Simulation summary

Task: estimate the r²SCAN result for Co3GeSi2 (space group Pnma, no. 62).
Answer: net moment 0.00 μB/atom

Q: What does GGA-PBEsol give for anti-NiAs-type NbN?
A: The density of states within about 0.2 eV of the Fermi level is 0.202 states/eV per atom, the mean Fermi velocity is 4.733 10⁵ m/s, the Drude plasma energy (mean over directions) is 3.477 eV, the Drude plasma energy (in the basal plane) is 3.240 eV, the Drude plasma energy (along c) is 3.909 eV and the resistivity times mean free path, ρλ (mean over directions) is 20.70 10⁻¹⁶ Ω m².
Experiment gives NbN (Fm-3m) a plasma energy of 10.6 eV (film, ellipsometry) and a plasma energy of 7.17 eV (film, 295 K, Drude-Lorentz fit to published optical spectra).

Q: What does GGA-PBEsol give for CaYHg2 (space group Fm-3m, no. 225)?
A: The density is 8.85 g/cm³ and the states at Fermi level is 0.60 per eV per atom.

Q: What does HSE give for La4O4Te3Br4 (space group P2, no. 3)?
A: The calculated band gap is 2.16 eV.

Q: What does r2SCAN+U give for LiFeO2 (space group P4/mmm, no. 123)?
A: The density is 4.57 g/cm³ and the energy above competing phases is 74 meV/atom.
Experimentally, LiFeO2 (cubic, Fm-3m) has a density of 4.368 g/cm³ (single crystal).

Q: What does PBEsol, Reuss's bound at 300 K give for Sc2Mo3GaSi3 (space group P-1, no. 2)?
A: The Reuss bulk modulus at 300 K by PBEsol is 166.7 GPa.

Q: What does RPBE give for LiNbO3 (space group C2/m, no. 12) (remark: doubtful: it includes the strain energy of another functional's geometry)?
A: The energy of formation is -2.44 eV/atom.
Experiment gives LiNbO3 (hexagonal, R3c) a formation enthalpy of -2.8299 eV/atom (298 K).

Q: What does PET-OMat-S+D3(BJ) (machine-learned potential) give for a 2D slab of Ge5SiP6 (space group Cm, no. 8) (thickness 1 layer)?
A: The cleavage energy is 0.38 J/m2.

Task: estimate the r2SCAN+U result for LiMgNiTeO6 (space group P1, no. 1) (remark: the magnetic order is undecided).
Answer: largest atomic moment 0.97 μB, magnetisation 0.11 T and lead of parallel spins over the best other order 1 meV per magnetic atom

Task: estimate the r²SCAN result for Ti2Fe2H (space group Pmma, no. 51).
Answer: largest atomic moment 2.07 μB, magnetisation 0.32 T, size of the spin polarisation at Fermi level 4 % and lead of parallel spins over the best other order 27 meV per magnetic atom

Q: What does r²SCAN give for YBe2Al3 (space group P6/mmm)?
A: The volume is 15.8 Å³/atom.

Task: estimate the DFT-LDA result for a 2D slab of ZrSeTe (two monolayers stacked with a 180° twist, selenium above selenium).
Answer: density of states within about 0.2 eV of the Fermi level 0.273 states/eV per atom

Q: What does r2SCAN+D4 give for LiH2PO4 (space group P1, no. 1)?
A: The net moment is 0.00 μB/atom.

Task: estimate the PBEsol+DMFT at 1200 K, paramagnetic result for KMnO2 (space group C2/m, no. 12) (double counting: following, kelvin: 1200).
Answer: paramagnet's gap by DMFT 2.6 eV, paramagnet's largest lasting local moment along one axis by DMFT 3.9 μB and largest instantaneous local moment along one axis by DMFT 4.00 μB

Task: estimate the r²SCAN result for LiCaMg (space group Cmcm, no. 63).
Answer: density 1.41 g/cm³, energy above competing phases -1 meV/atom, cohesive energy 1.87 eV/atom and states at Fermi level 0.63 per eV per atom

Q: What does r2SCAN+rVV10 give for Ce3TaO4Cl6 (space group P6_3/m, no. 176)?
A: The density is 5.22 g/cm³, the energy above competing phases is -2 meV/atom and the cohesive energy is 6.00 eV/atom.